Formula & Symmetry & System & measured & Functional & Result \\
\hline
α-Si$_{3}$N$_{4}$ & - & temperature: 300 & thermal conductivity 59 W/(m K) (300 K) & Boltzmann equation in the hybrid HSE06 & orientationally averaged κ$_{ph}$ at room temperature from the BTE with HSE06 force constants 145.37 W/mK; lowest principal lattice thermal conductivity (LTC) at room temperature from an HSE06 phonon BTE calculation 129.93 W/mK; lattice thermal conductivity anisotropy ratio κ$_{max}$/κ$_{min}$ at room temperature (BTE, HSE06) 1.36; mean relative phonon linewidth at room temperature (BTE, HSE06) 0.18 %; fractional contribution of the wave-like channel to κ$_{ph}$ at room temperature (BTE, HSE06 force constants) 0.36 % \\
rhombohedral Al$_{4}$GeSiAs$_{4}$ & R3m, #160 & temperature: 300 & - & Boltzmann equation in the hybrid HSE06 & orientationally averaged κ$_{ph}$ at room temperature from the BTE with HSE06 force constants 74.60 W/mK; lowest principal lattice thermal conductivity (LTC) at room temperature from an HSE06 phonon BTE calculation 59.08 W/mK; lattice thermal conductivity anisotropy ratio κ$_{max}$/κ$_{min}$ at room temperature (BTE, HSE06) 1.39; mean relative phonon linewidth at room temperature (BTE, HSE06) 0.23 % \\
LiCoSiO4 & P4122 & temperature: 300 & - & Boltzmann equation in the hybrid HSE06 & orientationally averaged κ$_{ph}$ at room temperature from the BTE with HSE06 force constants 46.77 W/mK; κ$_{L}$ along the lowest-κ$_{L}$ direction (HSE06, 300 K) 46.5 W/mK; lattice thermal conductivity anisotropy ratio κ$_{max}$/κ$_{min}$ at room temperature (BTE, HSE06) 1.01; mean relative phonon linewidth at room temperature (BTE, HSE06) 0.35 %; fractional contribution of the wave-like channel to κ$_{ph}$ at room temperature (BTE, HSE06 force constants) 1.09 % \\
orthorhombic CdV$_{4}$O$_{11}$ & Cmcm, #63 & temperature: 300 & - & Boltzmann equation in the hybrid HSE06 & orientationally averaged κ$_{ph}$ at room temperature from the BTE with HSE06 force constants 1.90 W/mK; lowest principal lattice thermal conductivity (LTC) at room temperature from an HSE06 phonon BTE calculation 0.80 W/mK; lattice thermal conductivity anisotropy ratio κ$_{max}$/κ$_{min}$ at room temperature (BTE, HSE06) 4.28 \\